First-principles data

crystal & symmetry & case & theory & remark & result & expt. \\
\hline
Ni$_2$Si$_3$ & Pnma & - & r2SCAN meta-GGA & - & bulk modulus 142 GPa & - \\
LiSe$_8$ & P$\bar{1}$ & - & r2SCAN+D3(BJ) & - & bulk modulus 15 GPa & - \\
LaV$_3$O$_9$ & C222$_1$ & - & r2SCAN meta-GGA & - & largest shear thickness coupling k2 0.4 %; largest clamped film e31f 0.09 C/m²; largest harvesting figure 0.09 GPa & - \\
crystalline Nb3Zr on amorphous HfO2 with 7 O/nm² between them & - & - & r2SCAN meta-GGA & a learned potential made the glass & work function of the parted electrode 3.493 eV; unrelaxed work of separation 1.917 J/m² & - \\
CuAu-ordered InGaP$_2$ & P$\bar{4}$m2 & (100) face & r2SCAN meta-GGA & - & surface energy 0.78 J/m2 & - \\
TaTe$_4$I & P$\bar{1}$ & Te monovacancy, 2i site at (0.12, 0.33, 0.67), in equilibrium with the host's decomposition products & r2SCAN+rVV10 with HSE06 band edges & further charges may be stable & formation energy with Fermi level at valence band top (charge +2) 0.14 eV; formation energy with Fermi level at valence band top (charge 0) 0.74 eV; formation energy with Fermi level at valence band top (charge -2) 1.95 eV & - \\
Rb2BaHgCl6 & P21/c & - & r2SCAN+rVV10 & - & quadrupole coupling size (Ba) 7.52 MHz; highest NQR line (Ba) 4.17 MHz & - \\
Cs$_2$PdH$_2$ & Pnnm & neutral Cs monovacancy, 30-atom simulation cell, with respect to the elemental phases & PET-OMat-S+D3(BJ) (machine-learned potential) & - & formation energy 1.77 eV & - \\
P63/mmc Tc(10-11) on Fd-3m MgAl2O4(111) & - & - & r2SCAN+rVV10 & this method failed a lab check: work of separation & work of separation 2.56 J/m² & - \\
SrRhIrAs2 & I-4m2 & - & r2SCAN meta-GGA & - & field gradient Vzz (Sr) -2.28 ×10²¹ V/m²; field gradient's asymmetry (Sr) 0.00; quadrupole coupling size (Sr) 16.8 MHz; highest NQR line (Sr) 2.80 MHz; field gradient's asymmetry (Rh) 0.00 & - \\
Cu2GaAlTe4 & I-4 & - & DFT (PBEsol) & - & bulk modulus 57 GPa & - \\
Ta$_3$W & Cm & - & r2SCAN meta-GGA & - & electrons per atom (filled shells, Ta 5d) 4.0; band centre from the Fermi level (filled shells, Ta 5d) -1.87 eV; electrons per atom (filled shells, W 5d) 5.0; band centre from the Fermi level (filled shells, W 5d) -2.05 eV & - \\
La5O2NS4 & C2/m & electrons & HSE06 + SOC & - & highest power factor over relaxation time (300 K) 3.6 ×10¹⁰ W/(m K² s); highest power factor over relaxation time (600 K) 8.5 ×10¹⁰ W/(m K² s); highest power factor over relaxation time (900 K) 13 ×10¹⁰ W/(m K² s) & - \\
rhombohedral BiFeO$_3$ & - & - & rev-vdW-DF2 & - & elastic constant C33 141 GPa; elastic constant C44 35.6 GPa; elastic constant C66 44.4 GPa & C44 = 40 GPa (by acoustic pump-probe spectroscopy, on a single crystal) \\
CuZn2InSe4 & I-42m & - & r2SCAN meta-GGA & - & electron Frohlich coupling 0.218; electron polaron binding 6.0 meV; electron polaron mass 0.091 m_e; hole Frohlich coupling 0.583; hole polaron binding 16 meV & - \\
Mn$_4$GaAl$_3$ & Pmmm & - & r2SCAN meta-GGA & - & field gradient Vzz (Ga) -2.49 ×10²¹ V/m²; field gradient's asymmetry (Ga) 0.01; quadrupole coupling size (Ga) 10.3 MHz; highest NQR line (Ga) 5.14 MHz & - \\